First-principles data

## In3 S2 Sc2 Te4 Y1 (C2)
PBEsol results
electron effective mass: 0.96 m₀

## Au2 Ge4 Hf1 Zr1 (P4mm), neutral hafnium vacancy, 32-atom simulation cell, with respect to the elemental phases
PBEsol results
energy of formation: 2.8 eV

## B19 MoIr (Pmma), -3% uniaxial strain along [001]
r2SCAN results
remark: doubtful
E_strained − E_unstrained: 22.34 meV atom⁻¹

## Cu4 K2 Se9 Y4 (C2/m), calculated at 300 K
r2SCAN results
lattice thermal conductivity κ_L in the a direction: 1.1 W/m·K
lattice contribution to the b-axis thermal conductivity: 2.0 W/m·K
phonon thermal conductivity parallel to c: 0.99 W/m·K

## Ga1 Mn1 Ni3(100) (Immm)
r2SCAN results
surface energy σ: 1.9 J m-2

## Cd2AgGaTe4 (I-42m), on the lattice of Mg2AgGaTe4
r2SCAN results
remark: without LO-TO splitting
highest-frequency Γ mode without LO–TO splitting: 199 cm⁻¹

## Ir1 La6 Rh2 Te3 (C2/m)
r2SCAN+rVV10 results
E_f: -1.3 eV/atom

## Au1 Ga4 Pt1 Y2 (Amm2)
r2SCAN results
imaginary dielectric function ε_2 (interband only) at 3 eV: 17
imaginary dielectric function ε_2 (interband only) at 5 eV: 9.5

## Cs3CdCl5 (I4/mcm)
r2SCAN+rVV10 results
rms vibrational amplitude of cesium along a single axis at T = 298 K: 0.172 Å
rms vibrational amplitude of cadmium along a single axis at T = 298 K: 0.162 Å
rms vibrational amplitude of chlorine along a single axis at T = 298 K: 0.194 Å

## La2 Si1 Te1 (R-3m)
HSE06 results
calculated E_gap: 0.0 eV

## Al1 B1 N2 (P3m1)
PBEsol results
min. optical phonon freq. at Γ (imag. as negative): 301.5 cm⁻¹
average κ_L at 300 K: 31.37 W/m·K
lattice thermal conductivity perpendicular to the c axis at 300 K: 26.48 W/m·K
κ_ph ∥ c at 300 K: 41.17 W/m·K
average κ_L at 300 K (isotopically pure): 31.66 W/m·K

## Ge1 Li2 O4 Zn1 (Pmn2_1)
r2SCAN results
remark: signs depend on the cell's orientation
linear electrooptic coefficient r33 (electronic only): -0.55 pm/V
linear electrooptic coefficient r23 (electronic only): 0.17 pm/V
linear electrooptic coefficient r13 (electronic only): 0.08 pm/V
linear electrooptic coefficient r42 (electronic only): 0.16 pm/V
linear electrooptic coefficient r51 (electronic only): 0.08 pm/V

## Ag1 Cd3 Ir2 (P4/mmm)
LDA results
min. optical phonon freq. at Γ (imag. as negative): 82.64 cm⁻¹

## F3 O1 Ta1 (Cmcm)
r2SCAN+rVV10 results
calculated E_g^dir: 3.78 eV
calculated energy gap including spin-orbit interaction: 3.74 eV

## kolbeckite (ScPO4·2H2O)
r2SCAN results
formation energy relative to the convex hull: 3 meV atom⁻¹
cohesive energy of the solid: 4.92 eV/atom
volumetric mass density: 2.35 g/cc
lab value: density = 2.35 g/cm³ (sterrettite, natural mineral, relative density)

## B2 Fe5 P1 (I4/mcm)
r2SCAN results
magnetization M: 1.4 Bohr magnetons per atom
lab value: net moment = 1.07 μB/atom (with about 12% of the phosphorus replaced by boron, at 2 K, by magnetometry, on a single crystal)

## Hg2 S1 Se1 Sn1 Te1 (P2_1)
r2SCAN results
min. optical phonon freq. at Γ (imag. as negative): 23.75 cm⁻¹
mean clamped-ion dielectric constant: 7.785
direction-averaged n(0): 2.790

## Ca2 P3 Rh3 (Immm)
r2SCAN results
cell volume per atom: 17 Å3/atom

## As4 O11 Yb4 (P1)
r2SCAN results
electronic density of states N(E_F) with SO coupling: 0.71 per eV per atom

## LiVF6 (Fm-3m)
HSE06+BSE results
electron–hole binding energy of the lowest direct excitonic state: 3.863 eV
lowest optically allowed excitonic transition energy: 2.707 eV

## Sc3VCr2CH (Fd-3m), double counting: fixed, bands: pbesol, kelvin: 600
PBEsol+DMFT at 600 K with a fixed double counting, paramagnetic results
paramagnetic DMFT band gap: 0.0 eV
largest long-lived local moment of the paramagnet along a single axis from dynamical mean-field theory: 3.07 Bohr magnetons
maximum DMFT instantaneous local moment √⟨m_z²⟩: 3.46 Bohr magnetons

## In2 Mn1 S6 Zr2 (C2/m)
r2SCAN results
elastic constant C11: 94.5 GPa
elastic constant C12: 26.5 GPa
elastic constant C13: 18.3 GPa
elastic constant C22: 82.0 GPa
elastic constant C23: 11.0 GPa
elastic constant C33: 64.0 GPa

## Ba2CrTaO6 (Fm-3m)
r2SCAN+U results
spacing between the uppermost valence band and the next one of like spin: 0.25 eV

## Am1 Cs1 O8 S2 (P-3)
r2SCAN results
closest S–O contact distance: 1.45 Å
closest Am–O contact distance: 2.34 Å
closest Cs–O contact distance: 3.27 Å

## Ni2 Np1 O8 Pd1 (Cmmm)
r2SCAN+U results
magnetization M: 0.4 Bohr magnetons per atom

## C1 La2 N2 O2 (P-3m1)
r2SCAN results
bulk modulus: 105 GPa

## Fe1 Hf2 Pd1 Sb2 (I-42d)
HSE06 results
calculated E_g^dir: 1.45 eV
calculated energy gap including spin-orbit interaction: 1.20 eV
calculated lowest direct energy gap with spin–orbit effects: 1.44 eV

## Ba8As5Br (I-4)
r2SCAN+rVV10 results
formation energy relative to the convex hull: 0.0 meV atom⁻¹
cohesive energy of the solid: 4.01 eV/atom
volumetric mass density: 5.24 g/cc

## CaSn2S4 (Ama2)
HSE06 results
calculated E_g^dir: 2.36 eV
calculated energy gap including spin-orbit interaction: 1.89 eV
calculated lowest direct energy gap with spin–orbit effects: 2.22 eV

## Ga2 Mg1 Sc2(201) (P4/mbm)
r2SCAN results
E_vac − E_F: 4.0 eV

## half-Heusler TiCoSb, calculated at 300 K
r2SCAN results
median mean free path (MFP) of heat-conducting phonons: 88 nm
median velocity of the phonons responsible for heat conduction: 3.1 km/s
median τ_ph (heat carriers): 25 ps

## lacunar spinel GeV4S8
r2SCAN results
formation energy relative to the convex hull: 4 meV atom⁻¹
cohesive energy of the solid: 4.59 eV/atom
volumetric mass density: 3.77 g/cc
lab value: density = 3.932 g/cm³ (cubic, calculated from X-ray cell)